Calculated properties

* Zn4Cu5V in #123: r2SCAN cohesion energy 3.07 eV atom⁻¹, Fermi-level density of states 0.28 per eV per atom, γ_band 6.5 mJ/(mol K²), mass per unit volume 8.34 g/cm3
* Cu2Ni7Y3 in #166: r2SCAN energy above hull (E_hull) 0.0 meV per atom, cohesion energy 4.73 eV atom⁻¹, Fermi-level density of states 0.66 per eV per atom, γ_band 18.7 mJ/(mol K²), mass per unit volume 7.77 g/cm3
* RuI3 in #12: PBEsol+DMFT electronic specific-heat coefficient γ 27.576 mJ/(mol K²)
* PtMgSr2 in #63: r2SCAN energy above hull (E_hull) 92 meV per atom, cohesion energy 3.26 eV atom⁻¹, Fermi-level density of states 0.67 per eV per atom, γ_band 6.32 mJ/(mol K²), mass per unit volume 5.22 g/cm3, formation energy E_f calculated with spin–orbit coupling (SOC) -0.492 eV atom⁻¹
* V2P in #62: r²SCAN, quasi-harmonic to first order, at constant pressure, with the electrons' part, if any r2SCAN-calculated heat capacity Cp at 300 K 66.6 J/(mol K)
* tetragonal LaVO4 in I41/amd: PBEsol isotropically averaged linear thermal expansion coefficient (TEC) at 300 K 3.346 ×10⁻⁶ K⁻¹, Grüneisen coefficient at a temperature of 300 K 0.534, molar heat capacity at constant pressure and 300 K 114.00 J/(mol K), S_298.15 127.50 J/(mol K) [lab value: LaVO4 (P21/c): linear thermal expansion coefficient = 9.74 10⁻⁶/K (303 to 1173 K, high-temperature powder XRD)]
* Au2Ag2Cu3 in #12: r2SCAN energy above hull (E_hull) 49 meV per atom, cohesion energy 3.47 eV atom⁻¹, Fermi-level density of states 0.27 per eV per atom, γ_band 4.41 mJ/(mol K²), mass per unit volume 12.69 g/cm3, formation energy E_f calculated with spin–orbit coupling (SOC) -0.008 eV atom⁻¹
* Al2PdBr4Cl2 in #139: PBEsol+DMFT electronic specific-heat coefficient γ 8.424 mJ/(mol K²)
* KBeSb in P63/mmc: PBEsol wavenumber of the lowest-lying optical phonon at the Brillouin zone centre (negative if imaginary) 46.01 cm⁻¹, isotropically averaged linear thermal expansion coefficient (TEC) at 300 K 17.58 ×10⁻⁶ K⁻¹, CTE perpendicular to c at 300 K 7.078 ×10⁻⁶ K⁻¹, c-axis coefficient of thermal expansion (CTE) at 300 K 38.57 ×10⁻⁶ K⁻¹, Grüneisen coefficient at a temperature of 300 K 1.165, molar heat capacity at constant pressure and 300 K 67.74 J/(mol K)
* AgPtF6 in P-1: r2SCAN isochoric molar heat capacity at 50 K 44.8 J/(mol K), isochoric molar heat capacity at 100 K 89.6 J/(mol K), isochoric molar heat capacity at 200 K 141.6 J/(mol K), isochoric molar heat capacity at 298 K 165.6 J/(mol K), isochoric molar heat capacity at 600 K 189.6 J/(mol K), isochoric molar heat capacity at 1000 K 196.0 J/(mol K)
* NiCoZr2Sb2 in #122: PBEsol+DMFT electronic specific-heat coefficient γ 8.424 mJ/(mol K²)
* Al3Zn4Sc2 in #64: r2SCAN energy above hull (E_hull) 81 meV per atom, cohesion energy 3.06 eV atom⁻¹, Fermi-level density of states 0.59 per eV per atom, γ_band 12.51 mJ/(mol K²), mass per unit volume 4.74 g/cm3